ZnTe (F-43m), Co substituting for Zn, 1 in 27 | LDA | total spin magnetic moment of the cell 3.002 μB | maximum spin magnetic moment on a single atom 2.032 μB
half-Heusler CoVGe | r²SCAN + SOC | valence-band spin-splitting energy 0.00 meV | spin-orbit-induced spin splitting in the conduction band 0.00 meV
W3MoTe2Se6 (P-6m2) | r²SCAN + SOC (remark: The undoped crystal's own electrons and holes change the coefficient by 10 μV/K or more up to 10¹⁸ per cm³ at 600 K and up to 10¹⁹ at 900 K, and the second set's often at heavier doping and lower temperature too. Those values, of which some even have their sign reversed, hang on the gap, and on giving electrons and holes the same relaxation time. r2SCAN usually makes a gap too narrow. HSE06 gives these bands a gap of 1.08 eV) | σ<sub>a</sub>/τ (undoped, 600 K) 0.0088 ×10¹⁸ per Ω m s | σ<sub>a</sub>/τ (undoped, 900 K) 0.20 ×10¹⁸ per Ω m s
Sb-Ge-Te-Se glass (28 at.% Ge, 26 at.% Te and 15 at.% Se, balance Sb) | r²SCAN with HSE06's shift (remark: a learned potential made the glass; this method failed a lab check: Tauc gap, between like materials) | calculated Tauc band gap 0.402 eV
huntite-type GdGa<sub>3</sub>B<sub>4</sub>O<sub>12</sub> | r2SCAN | total magnetic moment per atom 0.35 μB/atom
Ra<sub>2</sub>SbCl (R-3m) | r²SCAN+rVV10 shifted to the HSE06 gap | RI (long-wavelength limit) 2.52 | ion-clamped dielectric constant 6.34 | index of refraction at 589 nm 2.94 | optical birefringence (λ → ∞) 0.022 | optical anisotropy Δn (589 nm) 0.088 | energy at which direct absorption first reaches 1 per micrometre 1.63 eV
Pd7Zn (Fm-3m) | GFN1-xTB (tight binding) | bulk modulus 124 GPa
In<sub>3</sub>La<sub>7</sub>N<sub>2</sub> (Cmmm) | r2SCAN | principal component of the electric field gradient at the nitrogen site -0.55 ×10²¹ V/m² | electric field gradient asymmetry η at the nitrogen nucleus 0.16 | N quadrupolar coupling magnitude 0.271 MHz | frequency of the uppermost N NQR line 0.214 MHz
BaLiSb (P6<sub>3</sub>/mmc), at T = 300 K | r²SCAN+rVV10 | cubic anharmonic force as a percentage of the harmonic force at classical thermal displacements 18 | percentage contribution of four-phonon processes to the scattering of heat-carrying phonons 24 | percentage contribution of tunneling to thermal conductivity 1
Cd2GeSiAs4 (I-4), at 600 K | r²SCAN+rVV10 | lattice thermal conductivity 3.0 W/(m·K) | lattice thermal conductivity without isotope scattering 3.0 W/(m·K) | lattice contribution to the thermal conductivity with 100 nm grains 1.6 W/(m·K) | lattice thermal diffusivity 1.8 mm²/s | volumetric heat capacity at constant volume 1.67 MJ/(m³ K) | C<sub>v</sub>-weighted anharmonic phonon linewidth as % of frequency 2.8
Li3NbSeTe3 (R3m) | r2SCAN | atomic volume 35.1 Å³ per atom
PdTe(10-10) on a Bi<sub>2</sub>MgO<sub>6</sub>(110) substrate | r²SCAN+rVV10 (remark: this method failed a lab check: work of separation) | work of separation (WoS) 1.22 J/m2
CaCrO3 (P4/mbm) | r²SCAN+U | total magnetic moment per atom 0.00 μB/atom
zinc-blende BP (F-43m), self-trapped hole | r2SCAN (remark: no self-trapped carrier was found) | stabilisation energy of the self-trapped state 0.00 eV
ZnBe3Se4 (P-43m), F on Se's site | r²SCAN with HSE06 band edges | (-/+) defect level above the top of the valence band 2.19 eV | (-/+) defect level below the bottom of the conduction band 1.37 eV
CdZnO2 (P3m1) | r2SCAN | ion-clamped dielectric constant 6.04 | ionic contribution to the dielectric constant 5.39 | index of refraction (n) 2.46 | Δn 0.027 | sub-gap reflectivity R 0.178 | electronic polarisability 8.33 Å³ per formula unit
C<sub>6</sub>H<sub>2</sub>B<sub>2</sub>Cl<sub>2</sub>O<sub>4</sub> (P-1) | BEEF-vdW (remark: doubtful: it includes the strain energy of another functional's geometry) | formation energy -0.82 eV/atom
Zr<sub>2</sub>Si (P-62m) | PBEsol | atomic volume 19.3 Å³ per atom [expt.: Zr2Si (I4/mcm): volume = 19.39 Å³/atom (diffraction)]
Al<sub>2</sub>Zn<sub>2</sub>MgLa (P-3m1) | MACE-MPA-0 (machine-learned potential) (remark: without LO-TO splitting) | ω<sub>max</sub>(Γ) 242 1/cm
Ti<sub>3</sub>ZrN<sub>4</sub> (R-3m) | r²SCAN with the coupling to phonons | γ (r2SCAN) 13.16 mJ/(mol K²)
C<sub>4</sub>H<sub>5</sub>N (Pnma) | r²SCAN+rVV10 shifted to the HSE06 gap | RI (long-wavelength limit) 1.72 | ion-clamped dielectric constant 2.96 | index of refraction at 589 nm 1.75 | optical birefringence (λ → ∞) 0.188 | optical anisotropy Δn (589 nm) 0.208 | constringence 31
D022 Pd<sub>3</sub>Ta, ε = +3.6% along [100], all other strain components zero | r²SCAN+SOC | average DOS within approximately ±0.2 eV of the Fermi level 0.360 states/eV per atom | avg. Fermi velocity v<sub>F</sub> 5.282 10⁵ m/s | strain energy E<sub>s</sub> 17.61 meV per atom | σ (uniaxial, tension positive) 9.901 GPa
Al<sub>2</sub>Zn<sub>2</sub>Pd<sub>3</sub> (R-3m) | r2SCAN | interband imaginary permittivity ε″ at 0.5 eV 32 | interband imaginary permittivity ε″ at 0.75 eV 20 | interband imaginary permittivity ε″ at 1 eV 24 | interband imaginary permittivity ε″ at 1.25 eV 43 | interband imaginary permittivity ε″ at 1.5 eV 28 | interband imaginary permittivity ε″ at 2 eV 11
Tl3Bi2NpSe6 (C2/m) | r²SCAN+rVV10 | 6s-projected electron count per Tl site in the occupied bands 1.9 | Tl 6s-band center vs. VBM (occupied states) -5.06 eV | 6p-projected electron count per Tl site in the occupied bands 1.0 | 6s-projected electron count per Bi site in the occupied bands 2.0 | Bi 6s-band center vs. VBM (occupied states) -10.81 eV | 6p-projected electron count per Bi site in the occupied bands 2.3